Computed values

formula	space group	system	method	remark	result	observed
cubic Ar(100) grown on orthorhombic GeAsSe(001)	-	-	r²SCAN+rVV10	-	interface separation energy 0.143 J/m^2; smallest cross-interface atomic separation 3.83 angstrom; interfacial dipole -0.0882 eV	-
Fr2KGaCl6	Fm-3m	-	HSE	-	V/N 32.0 Å3/atom	-
Cu2MnCl4	Cmmm	-	r²SCAN+U	-	calculated smallest direct gap 1.95 eV	-
NaRbKSb	F-43m	-	HSEsol	-	calculated smallest valence-to-conduction band gap at the same k-point 0.753 eV; hole effective mass mh* harmonically averaged over directions 1.994 m_e	-
La2Ni2In (2 1 1)	P4/mbm	without spin polarization	r²SCAN	-	surface energy 0.94 J/m^2	-
LiCaNp2O8	Cm	Mössbauer hyperfine parameters of 237Np	r²SCAN	-	site-averaged isomer shift δIS (rel. to NpAl2) -64 mm/s	-
SmHoS2Br2	Pmm2	-	r²SCAN+rVV10	-	enthalpy of formation -2.29 eV per atom	-
ThFe4P12	Im-3	at 600 K	r²SCAN	-	lattice component of thermal conductivity (κl) 8.8 W m⁻¹ K⁻¹; isotopically pure κph 9.5 W m⁻¹ K⁻¹; lattice thermal conductivity at a crystallite size of 100 nm 7.0 W m⁻¹ K⁻¹; lattice heat diffusivity 3.1 mm²/s; ρc_v 2.84 MJ/(m³ K); heat-capacity-weighted anharmonic phonon linewidth as a percentage of frequency 0.71	-
CaPd3In5	Cmcm	-	r²SCAN	-	calcium 3d density of states at the Fermi energy per eV per calcium atom 0.28; palladium 4d density of states at the Fermi energy per eV per palladium atom 0.17; indium 5s density of states at the Fermi energy per eV per indium atom 0.059; indium 5p density of states at the Fermi energy per eV per indium atom 0.35	-
C14H12S6	C2/c	-	r²SCAN+rVV10	-	E(VB) − E(VB−1) 0.00 eV	-
amorphous Se0.32As0.28Ge0.23S0.17	-	-	r²SCAN with HSE06's shift	a learned potential made the glass	n (λ = 1550 nm) 2.794	-
SrLaNi2P2	P-3m1	-	r²SCAN	-	Drude plasma frequency 3.57 eV; rms Fermi velocity ⟨v_F²⟩^(1/2) 5.42 ×10⁵ m/s; product of electrical resistivity ρ and carrier mean free path λ 21.6 ×10⁻¹⁶ Ω m²; lowest plasma frequency ωp 0.82 eV; max. plasma freq. 4.33 eV; best-axis ρλ 14.8 ×10⁻¹⁶ Ω m²	-
ordered Ba0.8Sr0.2	I4/m	-	r²SCAN	-	Ba–Sr nearest-neighbor distance 4.35 angstrom	-
YMgAuGa	F-43m	-	r²SCAN	-	number of electrons in occupied 4p states per Ga atom 2.8; occupied Ga 4p band center relative to the Fermi level -2.41 eV	-
Np	Im-3m	-	GGA-PBEsol	-	V/N 16.9 Å3/atom	Np (Pnma): volume = 19.22 Å³/atom (diffraction)
Cu3PSe3S	Cm	-	r²SCAN	-	Frohlich constant for electrons 0.131; electron polaron stabilization energy 3.9 meV; e⁻ polaron eff. mass 0.39 m_e; Fröhlich α (holes) 0.155; hole-polaron binding energy Eb 4.5 meV; mean polar LO phonon energy 29 meV	-